DFT results

Within DFT (r2SCAN), CaMgPH (P4/nmm) is found to have a V/N of 17.5 Å³ per atom.
Within r²SCAN+rVV10, NdBi3O4Br4 (Amm2) is found to have a V/N of 20.9 Å³ per atom.
Within DFT (r2SCAN), TaPO$_{5}$ (P4/nmm, No. 129) is found to have a V/N of 11.9 Å³ per atom. In the lab, TaPO5 (P21/c) shows a volume of 14.08 Å³/atom (diffraction).
SmCuPb (P63/mmc) was studied in DFT (r2SCAN), where its V/N equals 23.6 Å³ per atom.
Li$_{2}$Y$_{14}$IrO$_{14}$I$_{18}$Cl (P$\bar{1}$, No. 2) was studied in DFT (r2SCAN), where its V/N equals 26.0 Å³ per atom.
K2MnCl5Br (I4mm) was studied in DFT (r2SCAN), where its V/N equals 26.2 Å³ per atom.
Within r²SCAN+rVV10, HgCdAs$_{4}$ (mercury cadmium arsenide) (C222$_{1}$, No. 20) is found to have a V/N of 25.0 Å³ per atom.
Within DFT (r2SCAN), W3Mo13 (Amm2) is found to have a V/N of 15.7 Å³ per atom.
CsBaN$_{3}$O$_{6}$ (R3, No. 146) was studied in MACE-MPA-0 (machine-learned potential), where its V/N equals 21.3 Å³ per atom.
CH$_{3}$F$_{2}$NOS (P$\bar{1}$, No. 2) was studied in PET-OMAD-S+D3(BJ) (machine-learned potential), where its V/N equals 11.3 Å³ per atom.
Within r²SCAN+U, a random substitutional alloy of Sr$_{3}$VTiO$_{7}$ (I4/mmm, No. 139) is found to have a V/N of 12.8 Å³ per atom.
KLiNb$_{2}$Se$_{6}$ (potassium lithium niobium selenide) (R3, No. 146) was studied in SevenNet-0 (machine-learned potential), where its V/N equals 29.0 Å³ per atom.
Within r²SCAN+rVV10, Cs$_{3}$La$_{2}$PuS$_{6}$ (cesium lanthanum plutonium sulfide) (C2/m, No. 12) is found to have a V/N of 31.6 Å³ per atom.
intermetallic LaCr$_{3}$ (Cmcm, No. 63) was studied in DFT (r2SCAN), where its V/N equals 20.4 Å³ per atom.
Within DFT-PBEsol, intermetallic HfZrPd (P4/nmm, No. 129) is found to have a V/N of 19.2 Å³ per atom.
Within DFT (r2SCAN), Gd$_{3}$InO$_{6}$ (gadolinium indium oxide) (R$\bar{3}$, No. 148) is found to have a V/N of 15.1 Å³ per atom.
Within DFT (r2SCAN), AgAl(SeO$_{4}$)$_{2}$ (P$\bar{3}$, No. 147) is found to have a V/N of 12.5 Å³ per atom.
Li4SmDy3S8 (R-3m) was studied in DFT (r2SCAN), where its V/N equals 20.6 Å³ per atom.
Within DFT (r2SCAN), Sc$_{4}$C$_{2}$O (R$\bar{3}$m, No. 166) is found to have a V/N of 14.5 Å³ per atom.
PbTaNO$_{2}$ (P4mm, No. 99) was studied in DFT (r2SCAN), where its V/N equals 13.8 Å³ per atom.
cubic GeTe (Fm$\bar{3}$m, No. 225) was studied in revPBE0, where its V/N equals 26.7 Å³ per atom. Experiment gives it a volume of 26.81 Å³/atom (diffraction).
Within rSCAN, YAsO$_{4}$ (P2$_{1}$/c, No. 14) is found to have a V/N of 10.9 Å³ per atom. As measured, YAsO4 (I41/amd) has a volume of 12.40 Å³/atom (diffraction).
intermetallic La$_{4}$NiSn (P2$_{1}$/m, No. 11) was studied in DFT (r2SCAN), where its V/N equals 31.0 Å³ per atom.
Zr$_{2}$GaSb$_{3}$ (zirconium gallium antimonide) (P$\bar{4}$m2, No. 115) was studied in HISS, where its V/N equals 22.1 Å³ per atom.